1. tetragonal ZnGa2SiP4 (I-42m): DFT (r2SCAN) net moment 0.0 μB per atom
2. tetragonal beryllium oxide (BeO) (I4/m): r2SCAN+D3(BJ) lowest optical phonon at the zone centre (negative if imaginary) 248.0 cm⁻¹, mean electronic relative permittivity 2.687, long-wavelength refractive index (mean over directions) 1.639, birefringence (extraordinary less ordinary index) 0.013 [experimental value: BeO (P63mc): electronic permittivity = 2.95 (square of refractive index), refractive index = 1.724 (at 589 nm); BeO (bromellite, P63mc): size of the birefringence = 0.015 (at 589 nm)]
3. monoclinic Cu2Al2TeSe3 (C2): DFT (r2SCAN) (remark: signs depend on the cell's orientation) electrons' part of the Pockels coefficient (r43) 0.51 pm/V, electrons' part of the Pockels coefficient (r63) 0.50 pm/V, electrons' part of the Pockels coefficient (r32) 0.51 pm/V, electrons' part of the Pockels coefficient (r52) 0.50 pm/V, electrons' part of the Pockels coefficient (r41) 0.50 pm/V, electrons' part of the Pockels coefficient (r22) 0.57 pm/V
4. orthorhombic Zr8In (Cmcm): r2SCAN+rVV10 volume 23 Å³ per atom
5. trigonal GaSnAsO6 (P-31c): DFT (r2SCAN) shear modulus 122 GPa, Young's modulus 310 GPa, Poisson ratio 0.27, density 6.51 g/cm³, hydrostatic bulk modulus 220 GPa, universal anisotropy index 0.16
6. TaIr/AlGaN2 (000-1) stack: DFT (r2SCAN) interface energy 1.51 J/m²
7. tetragonal NiSc2N2 (I4/mmm): DFT (r2SCAN) interband ε2 (3 eV) 4.1, interband ε2 (5 eV) 7.6
8. cubic gold(I) fluoride (AuF) (Fm-3m): DFT (r2SCAN) density 11.61 g/cm³, cohesive energy 2.40 eV/atom, states at Fermi level 0.842 per eV per atom
9. hexagonal Ti3SiN2 (P63/mmc): DFT (r2SCAN) shear modulus 138 GPa, Young's modulus 342 GPa
10. monoclinic FeNb2S6 (Cc): HSE06+D3(BJ) (remark: doubtful: it includes the strain energy of another functional's geometry) energy relative to the Cm order with 67% unlike pairs 2.501 meV/atom
11. Cs4Na2AsP (P-6m2): M08-HX calculated smallest direct gap 2.157 eV
12. hexagonal hafnium ditelluride (HfTe2) (P63mc): DFT (LDA) lowest optical phonon at the zone centre (negative if imaginary) 21.90 cm⁻¹
13. amorphous Ca36Al33Si31 oxide: r2SCAN+rVV10 (remark: a learned potential made the glass) density 2.823 g/cm³, Young's modulus 79.833 GPa, mean coordination of the cations 4.828, mean bond length 2.028 Å, formation energy -3.223 eV/atom
14. tetragonal TaNbPd2 (P4/mmm): MACE-MPA-0 (machine-learned potential) volume 16 Å³ per atom
15. MgCoAl5 (P4/mmm): DFT (r2SCAN) interband ε2 (3 eV) 22, interband ε2 (5 eV) 5.5
16. Ba4TiP4 (P-43n), (100) surface, ending in 2 Ba over 2 P (out of Ba4P2), Ti, Ba4P2, 2 Ba, 2 P, 4 P, 2 Ba, 3 Ti, 2 Ba and 6 P, from the bulk band edges: r2SCAN+rVV10 surface electron affinity 1.1 eV
17. monoclinic RbScGeS4 (P21/m): r2SCAN+rVV10 energy of formation -1.3 eV per atom
18. orthorhombic Zr3NbN4 (Pmm2): DFT (PBEsol) energy of formation -1.7 eV per atom
19. tetragonal Ca2IrPt3Ga4 (P-4m2): DFT (r2SCAN) electrons per atom (filled shells, Ir 5d) 8.2, band centre from the Fermi level (filled shells, Ir 5d) -2.59 eV, electrons per atom (filled shells, Pt 5d) 9.1, band centre from the Fermi level (filled shells, Pt 5d) -3.72 eV, electrons per atom (filled shells, Ga 4s) 1.3, band centre from the Fermi level (filled shells, Ga 4s) -6.93 eV
20. tetragonal La2CoRh4P3 (P-4m2): r2SCAN with spin–orbit coupling spin magnetisation 0.17 T
21. tetragonal MgGa2SnAs4 (I-42m): r2SCAN with spin–orbit coupling (remark: The undoped crystal's own electrons and holes change the coefficient by 10 μV/K or more up to 10¹⁸ per cm³ at 900 K, and the second set's often at heavier doping and lower temperature too. Those values hang on the gap, and on giving electrons and holes the same relaxation time. r2SCAN usually makes a gap too narrow. HSE06 gives these bands a gap of 1.10 eV) undoped Seebeck coefficient with scattering by density of states (600 K) -612 μV/K, undoped Seebeck coefficient with scattering by density of states (900 K) -397 μV/K
22. tetragonal CaMnO2 (P4/mmm), uudd state: DFT (r2SCAN) density of states within about 0.4 eV of the Fermi level 0.178 states/eV per atom, largest spin moment on one atom 3.440 μB, energy relative to the parallel start 1.033 meV per Mn atom
23. orthorhombic SrCaCd2 (Amm2), using the SrCaAg2 cell parameters: DFT (PBEsol) density of states within about 0.2 eV of the Fermi level 0.871 states/eV per atom, mean Fermi velocity 3.970 10⁵ m/s, Drude plasma energy (mean over directions) 4.282 eV, resistivity times mean free path, ρλ (mean over directions) 13.85 10⁻¹⁶ Ω m²
24. orthorhombic yttrium tritelluride (YTe3) (Cmcm): r2SCAN+rVV10 longitudinal speed of sound 3.48 km/s, transverse speed of sound 1.94 km/s, Debye temperature 198 K [experimental value: Debye temperature = 184 K (in the charge-density-wave state, from the low-temperature heat capacity, on a single crystal)]
25. rhombohedral KBOC (K3B6O10Cl) (R3m), 600 K: DFT (r2SCAN) lattice thermal conductivity within one 100 nm grain (a) 1.3 W/(m K), lattice thermal conductivity within one 100 nm grain (b) 1.3 W/(m K), lattice thermal conductivity within one 100 nm grain (c) 1.2 W/(m K)
26. triclinic MoSn15Ge16Si31N(111) surface (P1): DFT (r2SCAN) surface energy 1.1 J/m²
27. monoclinic Ta4Pd3Se16 (C2/m): r2SCAN+rVV10 nearest neighbours (Ta–Se) 2.44 Å, nearest neighbours (Pd–Se) 2.50 Å
28. orthorhombic SrPbO3 (Pnma): GW (G0W0@r2SCAN) calculated band gap 1.6 eV [experimental value: band gap = 1.76 eV (optical)]
29. K2LiAlP2 (Ibam), electrons: r2SCAN with spin–orbit coupling highest power factor over relaxation time (with a coefficient of at least 100 microvolt per K, 300 K) 6.3 ×10¹⁰ W/(m K² s)
30. monoclinic Sc6Bi5Te(010) surface (C2/m), terminated by Sc2Bi2 over Sc2BiTe: r2SCAN+rVV10 surface energy 1.2 J/m²
31. Al2BAs3 (P3m1), +1% uniaxial strain along [0001]: DFT (PBEsol) lowest optical phonon at the zone centre (negative if imaginary) 63.16 cm⁻¹, mean lattice thermal conductivity at 300 K 30.26 W/(m K), lattice thermal conductivity across the c axis at 300 K 32.42 W/(m K), lattice thermal conductivity along the c axis at 300 K 25.94 W/(m K), mean lattice thermal conductivity at 300 K with a single isotope of each element 30.43 W/(m K)
32. Na2Li2Zn2SeS3 (Cm): DFT (r2SCAN) bulk modulus 42 GPa